Computed values

| Formula | Space group | System | Functional | Remark | Result | experiment |
|---|---|---|---|---|---|---|
| La5 Li5 N12 Si4 | P-4b2 | - | r2SCAN | - | 2p orbital population per N atom (occupied states) 4.3; mean energy of the filled nitrogen 2p states measured from the valence band edge -1.84 eV | - |
| F6 Sn1 Sr1 | Fm-3m | V_{F} defect | DD-RSH-CAM | - | ε(0/+) − E_v 9.25 eV; E_c − ε(0/+) 4.39 eV; ε(-/0) − E_v 10.51 eV; E_c − ε(-/0) 3.12 eV | - |
| Au1 C1 Cl1 Se1 | Cmcm | (010)-plane biaxial strain: -1.5% | HSE06+D3 | - | volume 29 Å^3/atom | - |
| Cl1 Cs2 O6 Sc1 | Fm-3m | - | PBEsol | - | N(E) within ~0.2 eV of E_F 1.377 states/eV per atom | - |
| hexagonal Dy(10-10) deposited on orthorhombic ZrPtGe(100) | - | - | r²SCAN+rVV10 | - | work of separation per unit area 3.39 J/m^2; shortest interfacial contact distance 2.70 Å; junction contact potential -1.53 eV | - |
| LaPtSi2 | Cmcm | (110) surface, ending in La over Si | r2SCAN | - | γ_surf 1.3 J/m^2 | - |
| Bi1 O8 Se2 V1 | P21/c | - | revPBE | it relaxed far from the starting structure | volume 20 Å^3/atom | volume 13.71 Å³/atom (293 K, diffraction) |
| O13 Rb2 Zr6 | C2/m | - | r2SCAN | - | volume 16 Å^3/atom | - |